DFT results

When NaCeSn2Br8 (P2/m, no. 10) is calculated with r²SCAN+U, the magnitude of the Ce spin magnetic moment with spin-orbit coupling is 1.00 μB and the total spin magnetic moment with spin-orbit coupling is 0.99 μB per formula unit.
We ran DFT-r2SCAN on a neutral S vacancy in MgZn4S5 (P3m1) (S-rich) and found that its energy of formation is 4.04 eV.
When the 193Ir Mössbauer spectrum of Ca2Ir2In3Ge (Cm) is calculated with DFT-r2SCAN, the average Mössbauer isomer shift (IS) referenced to iridium metal is 0.26 mm/s.
We ran DFT-HSE06 on electrons in holmium oxide chloride (HoOCl) (P4/nmm, no. 129) and found that its Seebeck coefficient at 600 K and a carrier concentration of 1e+18 cm⁻³ is -586 uV/K, its Seebeck coefficient at 600 K and a carrier concentration of 1e+19 cm⁻³ is -390 uV/K, its Seebeck coefficient at 600 K and a carrier concentration of 1e+20 cm⁻³ is -207 uV/K and its Seebeck coefficient at 600 K and a carrier concentration of 1e+21 cm⁻³ is -100 uV/K.
When Fe5Ga (P4/mmm, no. 123) is calculated with PET-OMat-S (machine-learned potential), the K_0 is 123 GPa.
When Rb2SrHfO4 (P2/c) is calculated with an estimate of Ce³⁺'s light (r²SCAN+U ΔSCF and a learned potential's force constants, scaled to measurement), the predicted energy of the 5d–4f luminescence of Ce³⁺ is 2.05 eV.
When ScPtZn (Cmcm) is calculated with DFT-r2SCAN, the axial strain ε_a (%) at a volume strain of 1% is 0.19, the relative change in lattice constant b (%) for a volume expansion of 1% is 0.50 and the percent expansion of the c axis for 1% volume expansion is 0.31.
We ran DFT-HSE06 on Rh4NiAu (P4/mmm, no. 123) and found that its softest optical mode frequency at q = 0 (negative if unstable) is 76.45 cm-1.
We ran DFT-r2SCAN on the V2PdAu2(3 1 -2) surface (C2/m, no. 12) and found that its surface energy per unit area is 1.77 J m⁻².
When the Li3YAs2(11-20) surface (P-3m1, no. 164) (12.6 Å film) is calculated with DFT-HSE06, the surface ionization energy is 4.13 eV.
When CaOF (C2/m, no. 12) is calculated with DFT-PBEsol, the softest optical mode frequency at q = 0 (negative if unstable) is 144.7 cm-1, the average high-frequency dielectric constant is 2.745, the direction-averaged lattice contribution to the thermal conductivity at 300 K is 8.488 W/(m·K), the direction-averaged lattice contribution to the thermal conductivity at 300 K with every element isotopically pure is 8.539 W/(m·K) and the directionally averaged long-wavelength refractive index is 1.657.
We ran DFT-r2SCAN on hafnium oxysulfide (HfOS) (P2_13, no. 198) (remark: signs depend on the cell's orientation) and found that its r41 Pockels coefficient is -2.54 pm/V.
When a missing Se atom in GeSb2Se4 (R-3m, no. 166) (site 6c at 0 0 0.13) is calculated with r²SCAN+rVV10 with HSE06 band edges (remark: further charges may be stable), the (+2/0) CTL above the VBM is 0.25 eV and the (+2/0) CTL below the CBM is 0.16 eV.
When AgIn6Sn3 (P2_1/m, no. 11) is calculated with DFT-r2SCAN, the average partial charge on silver by Bader partitioning is -0.44 e, the average partial charge on indium by Bader partitioning is 0.16 e and the average partial charge on tin by Bader partitioning is -0.17 e.
When Ta4Nb4Rh (I4/mmm) is calculated with DFT-r2SCAN, the average partial charge on tantalum by Bader partitioning is 0.22 e, the average partial charge on niobium by Bader partitioning is 0.14 e and the average partial charge on rhodium by Bader partitioning is -1.44 e.
When LaPt6Ga4 (P-6m2, no. 187) is calculated with DFT-r2SCAN, the hyperbolic bandwidth is 0.00 eV and the mean ε2 over 800–2500 nm (interband only, no Drude term) is 28.
We ran r²SCAN + SOC on SrYCuSe2S (Cmcm) and found that its thermopower S (undoped, a direction, 900 K) is -384 uV/K, its intrinsic Seebeck coefficient along the b axis at 900 K is -273 uV/K and its Seebeck coefficient S_c of the undoped material at 900 K is -294 uV/K.
When a S interstitial in Hg2CdTeSe2 (Cmc2_1, no. 36) is calculated with the study of a defect in HSE06 (with r²SCAN+rVV10's lattice and size correction), the donor ionisation energy E_C − E_D calculated with HSE06 is 0.22 eV and the deepest defect level from the nearest band edge (HSE06) is 0.22 eV.
When Ir2ZnB (Cmcm) is calculated with DFT-r2SCAN, the partial DOS of Ir 5d states at E_F per eV and Ir atom is 0.47, the partial DOS of Zn 3d states at E_F per eV and Zn atom is 0.017 and the partial DOS of B 2p states at E_F per eV and B atom is 0.099.
We ran DFT-HSE06 on TlFeUSe3 (Cmcm) and found that its calculated single-spin-channel band gap is 2.96 eV.
When Ra2MnBr6 (P2_1/c, no. 14) is calculated with r²SCAN+U+rVV10 shifted to the HSE06 gap, the principal refractive index at 589 nm (15° from a) is 1.89, the refractive index at 589 nm for light polarized along b is 1.91 and the principal refractive index at 589 nm (axis inclined 20° to c) is 1.91.
We ran r²SCAN+U on BiCu2F8 (I222, no. 23) and found that its density of states at the Fermi level is 0.11 per eV per atom.
We ran PET-MAD-S 1.6 (machine-learned potential) on Ta3WS6 (R3, no. 146) (+0.8% uniaxial strain along [11-20]) and found that its elastic strain energy is 0.407 meV atom⁻¹ and its uniaxial stress (tension positive) is 0.956 GPa.
When antisite Nb on the Lu sublattice in lutetium orthoniobate (LuNbO4) (P2/c, no. 13) (in the growth that favours it most) is calculated with r²SCAN with HSE06 band edges, the energy of formation for net charge +2 with the electron chemical potential at the VBM is -5.86 eV and the energy of formation for net charge -1 with the electron chemical potential at the VBM is 5.67 eV.